First-principles data

ordered PtGe0.5Si0.5 (Pmma) | DFT (r2SCAN) | calculated band gap: 0.00 eV
Ac(OH)2Br (P21/m) | hybrid DFT (HSE06) | calculated band gap: 5.77 eV
C24H14N2 (P21) | hybrid DFT (HSE06) | calculated band gap: 2.96 eV
WNb2Rh3 (P4/mmm) | hybrid DFT (HSE06) | calculated band gap: 0.00 eV
RbTaO3 (Fd-3m) | DD-r2SCANH with spin-orbit coupling | calculated band gap: 5.69 eV
ZrCl2 (P-1) | hybrid DFT (HSE06) | calculated band gap: 0.97 eV
Fe2AlB2 (Cmmm), +3.6% uniaxial strain along [100] | r2SCAN+SOC | calculated band gap: 0.00 eV [observed: unstrained Fe2AlB2 (Cmmm): band gap = 0 eV (metallic, no gap)]
Cs3Cu2I5 (Pnma) | r2SCANh | calculated band gap: 3.66 eV [observed: band gap = 3.8 eV (single crystal)]
Cs2PtNpO6 (I4/mmm) | hybrid DFT (HSE06) | calculated band gap: 1.56 eV
LaEu4O5 (I4/mmm) | hybrid DFT (HSE06) | calculated band gap: 0.00 eV
MnInGa2O6 (P-1) | hybrid DFT (HSE06) | calculated band gap: 3.03 eV
Ba2Sc3GaO8 (P3), on the lattice of Ba2Al3GaO8 | HISS | calculated band gap: 5.54 eV
wurtzite-stannite Cu2CdSiS4, -0.75% uniaxial strain along [010] | M05-2X | calculated band gap: 5.04 eV [observed: unstrained Cu2CdSiS4 (orthorhombic, Pmn21): band gap = 2.45 eV]
tetragonal SrTcO3 | hybrid DFT (HSE06) | calculated band gap: 2.52 eV
K3TaSeTe3 (R3m), +0.8% uniaxial strain along [1-100] | DFT (PBEsol) | calculated band gap: 1.26 eV
Hf2TaW6 (C2/m), on the lattice of Ti2TaW6 | HSE12 | calculated band gap: 0.00 eV
Li4Mg2HgTl (P-4m2) | DFT (r2SCAN) | calculated band gap: 0.00 eV
ordered K2LiAl0.5Ga0.5P2 (I222) | hybrid DFT (HSE06) | calculated band gap: 2.54 eV
ordered InP0.75Sb0.25 (Amm2), +1.5% biaxial strain in the (100) plane, other dimensions held | r2SCAN+D4 | calculated band gap: 0.00 eV
TiRuGe (P-62m) | DFT (r2SCAN) | calculated band gap: 0.00 eV
Ni0.375Zn0.625WO4 (P2/c), random alloy | hybrid DFT (HSE06) | calculated band gap: 4.21 eV
HgBe2SeTe2 (C222) | hybrid DFT (HSE06) (remark: doubtful) | calculated band gap: 0.30 eV
Mg2CuF8 (C2/m) | AM05+U | calculated band gap: 0.00 eV
BiW2Se3SBr2Cl (P-1) | DFT (r2SCAN) | calculated band gap: 1.23 eV